crystal	space group	system	theory	result	measured
BaTiO3	P21/m	holes	HSE06 + spin-orbit coupling	thermoelectric power (TEP) at 300 K with doping of 1e+18 per cubic centimetre 650 μV/K; thermoelectric power (TEP) at 300 K with doping of 1e+19 per cubic centimetre 452 μV/K; thermoelectric power (TEP) at 300 K with doping of 1e+20 per cubic centimetre 257 μV/K; thermoelectric power (TEP) at 300 K with doping of 1e+21 per cubic centimetre 96 μV/K	-
Mn3 Na4 Se8 U1	No. 166	-	r2SCAN	magnetization M 0.00 μB per atom	-
Ga2 Sn5 Sr5	No. 12	-	r2SCAN	gallium electric field gradient (Vzz) 5.28 ×10²¹ V/m²; ηQ(Ga) 0.17; magnitude of e²qQ/h at the Ga site 21.8 MHz; highest nuclear quadrupole resonance frequency of gallium 11.0 MHz	-
tungsten mononitride	No. 221	-	r2SCAN	average volume per atom 11.5 Å3/atom	WN (P-6m2): volume = 10.23 Å³/atom (diffraction)
Y4HfAs5	I4/m	-	r2SCAN	reflectance at 450 nm 38 %; reflectance at 550 nm 39 %; reflectance at 633 nm 36 %; reflectance at 650 nm 36 %	-
RbB2NbO6	R-3	-	G0W0+BSE	binding energy Eb of the lowest-energy direct exciton 1.207 eV; 589 nm refractive index with excitonic contributions included 1.871	RbB2NbO6 (phase not stated): refractive index = 1.757 (at 589 nm, least principal value)
Mg2Cd2HgSeTe4	Cm	-3% biaxial strain in the (010) plane, other dimensions held	r2SCAN	strain energy Es 18.20 meV per atom; mean in-plane stress σ∥ (positive = tensile) -3.094 GPa	-
Ga2 Ni1 Pd8	No. 12	-	r2SCAN	DOS at EF 0.55 per eV per atom	-
In7RhGeO8	F-43m	-	r2SCAN	lattice vibrational free energy at 50 K 51 meV per atom; lattice vibrational free energy at 100 K 49 meV per atom; lattice vibrational free energy at 200 K 36 meV per atom; lattice vibrational free energy at 298 K 13 meV per atom; lattice vibrational free energy at 600 K -93 meV per atom; lattice vibrational free energy at 1000 K -291 meV per atom	-
C1 Cr1 Ge1 V1	No. 164	-	r2SCAN	maximum sphere-projected spin moment 2.01 μB	-
Al1 O6 Sc3	No. 146	-	HSE06	strong-absorption onset (α = 10 μm⁻¹) 6.390 eV; R(589 nm) 10.55 %; index of refraction n for 589 nm light 1.962; imaginary refractive index (589 nm) 0.000; index of refraction n for 193 nm light 2.705; imaginary refractive index (193 nm) 0.175	-
Bi2 Br1 O4 Sm1	No. 123	-	HISS	maximum local spin moment 4.952 μB	-